crystal & symmetry & case & functional & result & experiment \\
\hline
trigonal SrGaSnH & P3m1, no. 156 & +1.6% isotropic strain within the (0001) plane & PBE+D3(BJ) & mean atomic volume 22 Å³ per atom & unstrained SrGaSnH (P3m1): volume = 22.59 Å³/atom (diffraction) \\
tetragonal ScTiGe & I4/mmm, no. 139 & - & r2SCAN & ΔHf -0.8 eV/atom & - \\
GdFe3(BO3)4 & R32 & - & r²SCAN+U & maximum on-site magnetic moment 6.90 μB; saturation magnetisation μ_0M_s 0.00 T; energy of the lowest non-ferromagnetic order relative to the ferromagnetic state -16 meV per magnetic atom & - \\
hexagonal Ti3B2S2 & P-6m2, no. 187 & - & PBE & net magnetization 0.0 Bohr magnetons per atom & - \\